At the PET-OMAD-S (machine-learned potential) level, a two-dimensional structure of InS (+3% uniaxial strain along the shortest lattice vector) (remark: without LO-TO splitting) shows a highest zone-center phonon of 283 cm⁻¹.
At the PET-OMat-S (machine-learned potential) level, Ru2CoNiSi8 (No. 8) (uniaxial [010] strain of -2%) shows a volume of 13.8 Å³ per atom.
At the r²SCAN level, RbPd3TlPb4 (No. 191) shows a magnetic moment of 0.00 μB per atom.
According to r²SCAN, Ti2CGe MAX phase (P63/mmc) (+1.5% uniaxial strain along [0001]) has a calculated band gap of 0.00 eV. In the lab, unstrained Ti2CGe (P63/mmc) shows a band gap of 0 eV (a metal, no gap).
According to GGA-PBE, a sheet of SnBiSbS4 (two layers, parallel, S over S) (remark: doubtful) has an electron affinity of 5.14 eV.
According to r²SCAN, La2CuScO6 (No. 14) has a density of 6.41 g/cm³, an energy above competing phases of 48 meV/atom and a cohesive energy of 6.28 eV/atom.
According to r2SCAN+rVV10, NaCuO2 (No. 12) has a formation energy of -1.20 eV per atom.
According to PET-OMat-S+D3(BJ) (machine-learned potential), zinc-blende GaAs (F-43m) has a mean lattice thermal conductivity at 300 K of 34.57 W/(m K) and a mean lattice thermal conductivity at 300 K with a single isotope of each element of 35.28 W/(m K). In the lab, it shows a thermal conductivity of 46 W/(m K) (typical value).
At the r²SCAN level, Mg2Co3Ni (No. 63) shows a density of 5.99 g/cm³, an energy above competing phases of 44 meV/atom, a cohesive energy of 3.73 eV/atom and a states at Fermi level of 0.77 per eV per atom.
At the GGA-PBE level, La3Mg4Ag2 (P-6) shows a calculated band gap of 0.00 eV.
According to r²SCAN, 4H hexagonal Ag has a volume of 17.3 Å³ per atom. Measurements on it find a volume of 18.04 Å³/atom (diffraction).
According to PBE+D3(BJ), Mo4S7Se (No. 156) (-1.5% equibiaxial strain in (0001), other strain components zero) has an electron effective mass of 0.57 electron masses.
At the r2SCAN+rVV10 level, PbLaAgCl6 (No. 143) shows a lowest optical vibration of 19 cm⁻¹ and a top vibration frequency of 243 cm⁻¹.
At the BSE on r2SCAN level, (HF)4(NO2F) (No. 1) shows a linear dichroism of the N K edge of 21.996 Mb and a depth of the N K edge's first peak under the conduction band by the Bethe-Salpeter equation of 8.9 eV.
At the r²SCAN level, CsLuHf2O6 (No. 164) shows an electronic permittivity by r2SCAN of 4.28.
According to GGA-PBE, the (101) surface plane of Ca3Cu2O4Cl2 (No. 139) (11.4-Å-thick slab) has a surface energy of 0.73 J/m².
According to r²SCAN, delafossite CuTaN2 has a density of 9.15 g/cm³, an energy above competing phases of 149 meV/atom and a cohesive energy of 6.06 eV/atom.
At the HSE level, Cd2P3Cl (No. 15) shows a calculated band gap of 1.92 eV. Measurements on it find a band gap of 1.87 eV (powder).
According to isotropic Eliashberg theory in PBEsol, Ti3As2Te2 (No. 166) has a superconducting temperature by isotropic Eliashberg theory of 0.4 K.
According to r2SCAN+U+rVV10, Li2MnBr4 (Cmmm) has a calculated band gap of 3.80 eV.
At the DFT-LDA level, W (biaxially strained by -1% in the (111) plane) shows a volume of 15.4 Å³ per atom. Measurements on unstrained W (Im-3m) find a volume of 15.85 Å³/atom (298 K, diffraction).
At the HSE06@PBE level, MgZnO2 (No. 156) (uniaxial [0001] strain of +4.5%) shows a calculated band gap of 3.44 eV. In experiments on Mg0.5Zn0.5O (alloy), the band gap is 4.5 eV (film).
According to r²SCAN, LaNi5H6 (No. 156) (remark: the magnetic order is undecided) has a largest atomic moment of 0.35 μB, a magnetisation of 0.10 T and a size of the spin polarisation at Fermi level of 2 %.
At the r²SCAN level, Cs2PdI2Cl4 (No. 139) shows an electronic permittivity by r2SCAN of 7.63.